compound	space group	system	theory	remark	result	measured
D019 Ti₃Sn	-	-	r²SCAN	-	density of states within about 0.4 eV of the Fermi level 1.106 states/eV per atom	-
Ag₂AlTeSe₄	P1	germanium-for-aluminum substitution, 1 in 4	DFT-LDA	-	density of states within about 0.4 eV of the Fermi level 0.388 states/eV per atom	-
Co₂NiPdSi₄	P1	2 + 2 superlattice	GGA-PBEsol	-	density of states within about 0.4 eV of the Fermi level 0.370 states/eV per atom	-
ZrTaTiWC₄	Cm	-	HSE	-	density of states within about 0.4 eV of the Fermi level 0.281 states/eV per atom; shear modulus (Hill average) 218.6 GPa; Young's modulus (Hill average) 531.8 GPa; highest zone-centre vibration of the computed cell 734.2 cm⁻¹; energy of mixing from ZrTi2WC4 and ZrTa2WC4 in the C2/m structure -10.59 meV/atom; Poisson's ratio (Hill average) 0.216	-
Pd₅Se₂	P1̄	phosphorus-for-selenium substitution, 1 in 8	r²SCAN	-	density of states within about 0.4 eV of the Fermi level 0.552 states/eV per atom	-
CoNi₂CuAl₄	R3̄m	palladium-for-nickel substitution, 1 in 8	GGA-PBEsol	-	density of states within about 0.4 eV of the Fermi level 0.382 states/eV per atom	-
La₂ScIr₄Sb₃	C222	copper-for-iridium substitution (site 1 of 3), 1 in 12	r²SCAN	-	density of states within about 0.4 eV of the Fermi level 0.565 states/eV per atom	-
InGeSb	P3m1	-	DFT-LDA	-	density of states within about 0.4 eV of the Fermi level 0.364 states/eV per atom	-
Ti₄PdCu	Cmmm	-	vdW-DF-C09	-	density of states within about 0.4 eV of the Fermi level 0.747 states/eV per atom	-
TiCr6Ge6	P6/mmm	-	r²SCAN	-	density of states within about 0.4 eV of the Fermi level 0.789 states/eV per atom	-
La₂Pd₅Si₂	P4/mmm	neutral palladium monovacancy (12-fold site), 36-atom cell	BEEF-vdW	-	density of states within about 0.4 eV of the Fermi level 0.469 states/eV per atom	-
ordered Hf₀.₄Zr₀.₆Se₁.₄Te₀.₆	P1	antimony-for-selenium substitution (site 4 of 7), 1 in 14	rev-vdW-DF2	-	density of states within about 0.4 eV of the Fermi level 0.251 states/eV per atom	-
Ge₂SiC	R3m	-	optB86b-vdW	-	density of states within about 0.4 eV of the Fermi level 0.119 states/eV per atom	-
RhIn2	Fm-3m	-	HSE	-	density of states within about 0.4 eV of the Fermi level 0.418 states/eV per atom	-
LuFe₄Al₈	I4/mmm	neutral aluminum monovacancy (12-fold site), 26-atom cell	HSE	-	density of states within about 0.4 eV of the Fermi level 0.302 states/eV per atom; spin polarisation near the Fermi level -19.46 %; net spin moment of the cell 18.46 μB; largest spin moment on one atom 2.596 μB	-
TiTaCo₂Al₄	Pmm2	niobium-for-tantalum substitution, 1 in 4	r²SCAN+rVV10	-	density of states within about 0.4 eV of the Fermi level 0.459 states/eV per atom	-
In5GaAlAs7	R3m	-	r²SCAN	-	density of states within about 0.4 eV of the Fermi level 0.442 states/eV per atom	-
CuNi	P3̄m1	4 + 4 superlattice	r²SCAN	-	density of states within about 0.4 eV of the Fermi level 0.873 states/eV per atom; spin polarisation near the Fermi level -64.44 %; largest spin moment on one atom 0.762 μB	-
Ta₂WVSe₈	P3m1	on the lattice of Ta2WVS8	r²SCAN+rVV10	doubtful: the cells may be in different spin or electronic states, so their differences needn't come from the stated change	density of states within about 0.4 eV of the Fermi level 0.323 states/eV per atom; spin polarisation near the Fermi level -13.27 %	-
ZrSnPt₃Se₁₀	P3m1	+0.8% biaxial strain in the (0001) plane	HSE06+D3(BJ)	-	density of states within about 0.4 eV of the Fermi level 0.098 states/eV per atom; energy relative to the unstrained cell 1.586 meV/atom; mean in-plane stress, positive in tension 1.487 GPa	-
AuCu6Sn5	Pm	neutral Cu vacancy (next to 2 Cu and 6 Sn), 24-atom cell	HSE	-	density of states within about 0.4 eV of the Fermi level 0.316 states/eV per atom	-
TaNi6Zn	P-6m2	neutral Zn-on-Ni antisite (site 1 of 2), 24-atom cell	HSE	doubtful: the average over energy may be far from the value at the Fermi level itself, and can even change the other way	density of states within about 0.4 eV of the Fermi level 0.312 states/eV per atom	-
BaLaFeBiO₆	Cm	neutral hydrogen interstitial defect, 30-atom cell	GGA-PBEsol	-	density of states within about 0.4 eV of the Fermi level 0.301 states/eV per atom; spin polarisation near the Fermi level -38.05 %; net spin moment of the cell 12.8 μB; largest spin moment on one atom 3.514 μB	-
MgScB₄	Pmma	2 + 2 superlattice	r²SCAN	-	density of states within about 0.4 eV of the Fermi level 0.164 states/eV per atom	-
Rh₄CuZnGa₂	P4/mmm	neutral rhodium antisite on the zinc site, 32-atom cell	HSE	-	density of states within about 0.4 eV of the Fermi level 0.386 states/eV per atom	-
NbPt	P4/mmm	neutral oxygen interstitial defect, 32-atom cell	r²SCAN	-	density of states within about 0.4 eV of the Fermi level 0.586 states/eV per atom	-
Ni₈In₂Bi	P4/mmm	gold-for-nickel substitution (site 2 of 3), 1 in 32	HSE	-	density of states within about 0.4 eV of the Fermi level 0.513 states/eV per atom	-
La₃Co₂Ge₄	C2/m	bismuth-for-germanium substitution (3-fold site), 1 in 12	HISS	-	density of states within about 0.4 eV of the Fermi level 0.336 states/eV per atom	-
ZnTe	P63/mmc	-	r²SCAN	-	density of states within about 0.4 eV of the Fermi level 0.324 states/eV per atom	-
ordered Cr₄Al₀.₅In₀.₅	P1̄	-	rev-vdW-DF2	not the ground state; doubtful	density of states within about 0.4 eV of the Fermi level 0.747 states/eV per atom	-
fluorite-type LaH2	Fm-3m	-	BEEF-vdW	-	density of states within about 0.4 eV of the Fermi level 0.344 states/eV per atom; Drude plasma energy (mean over directions) 3.715 eV; resistivity times mean free path, ρλ (mean over directions) 17.34 10⁻¹⁶ Ω m²	LaH2 (Fm-3m): plasma energy = 3.88 eV (film, ellipsometry)
YMn₃In₉	C2/m	-	HSE	-	density of states within about 0.4 eV of the Fermi level 0.392 states/eV per atom; spin polarisation near the Fermi level -21.49 %; largest spin moment on one atom 4.074 μB	-